With PET-OMat-S+D3(BJ) (machine-learned potential), we obtain for GaAlSSe₂ in R3m a lowest optical phonon at the zone centre (negative if imaginary) of 42.47 cm⁻¹.

Calculations on TaMnBa₂O₆ in C2/c with r2SCAN+U yield an elastic constant (C44) of 74.9 GPa, an elastic constant (C55) of 74.5 GPa, an elastic constant (C66) of 91.7 GPa, an elastic constant (C15) of 10.4 GPa, an elastic constant (C25) of -21.4 GPa and an elastic constant (C35) of -9.9 GPa.

Calculations on TaLi₂O₃ in C2/m (Immm order) with LDA yield a density of states within about 0.4 eV of the Fermi level of 0.187 states/eV per atom.

With r²SCAN, we obtain for neutral interstitial B in MnLaSiN in P4/nmm (32-atom cell, from the pure elements) a formation energy of 0.0 eV.

Calculations on Co7Ir in Fm-3m with r²SCAN yield a bulk modulus of 212 GPa.

With HSE, we obtain for Mg2CdSb2 in P3m1 a calculated band gap of 0.2 eV.

With r²SCAN, we obtain for Ba2MgPd3Sn4 in P-4m2 a volume of 25 Å³/atom.

With r2SCAN+U, we obtain for VCs₃OF₅ in I4mm an electron mass (in the ab plane) of 7.8 m_e and an electron mass (along c) of 6.0 m_e.

Calculations on PdCa₄Ge₃ in Pmm2 with r²SCAN yield a bulk modulus of 49 GPa.

With r2SCAN+rVV10, we obtain for SnBi₂BaS₆ in R3 a distance to the next valence band of 0.72 eV.

When BaRuO3 (R-3m) is measured, the volume is 13.78 Å³/atom (diffraction). With optB88-vdW, we obtain for 9R-BaRuO3 in R-3m a volume of 14 Å³/atom.

Calculations on Fe₃Tb₄B₆ in C2/m with r²SCAN yield a states at the Fermi level per eV per atom of its element (Tb 5d) of 0.30, a states at the Fermi level per eV per atom of its element (Fe 3d) of 0.53 and a states at the Fermi level per eV per atom of its element (B 2p) of 0.072.

Calculations on MgFeRh in P4/nmm with r²SCAN yield a states at the Fermi level of 0.32 per eV per atom.

Calculations on CdZn2SeTe2 in P3m1 with PET-OMat-S+D3(BJ) (machine-learned potential) yield an elastic constant C44 of 15.88 GPa, a Poisson's ratio (Hill average) of 0.331, a longitudinal speed of sound in a polycrystal of 3.542 km/s, a transverse speed of sound in a polycrystal of 1.780 km/s and an elastic Debye temperature of 194.8 K.

With r²SCAN, we obtain for L10 PtFe in P4/mmm a percent change of axes for 1 percent of volume (a) of 0.34 and a percent change of axes for 1 percent of volume (c) of 0.33.

Calculations on WTiGe₄ in F222 with GGA-PBEsol yield an electron-phonon coupling constant λ of 0.627 and an electrons' mean free path at 300 K of 3.696 nm.

With r2SCAN and r2SCAN+rVV10, we obtain for GaLaSe₂ in Cm (remark: signs depend on the cell's orientation) a Pockels coefficient (r62) of -0.43 pm/V, a Pockels coefficient (r42) of -0.40 pm/V, a Pockels coefficient (r53) of -0.21 pm/V and a Pockels coefficient (r51) of -0.08 pm/V.

With r²SCAN, we obtain for CuPd₃Ca₂ in R3̄m a reflectance (450 nm) of 50 %, a reflectance (550 nm) of 58 %, a reflectance (633 nm) of 58 % and a reflectance (650 nm) of 59 %.

Calculations on RhBa₆N in C2/m with r2SCAN+rVV10 yield a calculated layer band gap of 0.00 eV.

Experiment gives ZnSe (F-43m) a band gap of 2.7 eV (bulk). Calculations on ZnSe in Pmmn with HSE03 yield a calculated smallest direct gap of 2.123 eV.

Calculations on W₃B₂ in P4/mbm with r²SCAN yield a states at Fermi level with spin-orbit coupling of 0.41 per eV per atom and a cohesive energy with spin-orbit coupling of 7.30 eV/atom.

Calculations on Na₂FeSO₄F₃ in P2₁/m with r2SCAN+U yield an elastic constant (C46) of -6.2 GPa.

Calculations on VCuO₂ in R3̄m with HSE yield a calculated band gap of 1.8 eV.

With r²SCAN, we obtain for CaB₂SiO₆ in R3̄ a lowest optical phonon at the zone centre (negative if imaginary) of 195.0 cm⁻¹, a mean electronic relative permittivity of 2.968, a long-wavelength refractive index (mean over directions) of 1.723 and a birefringence (extraordinary less ordinary index) of -0.088.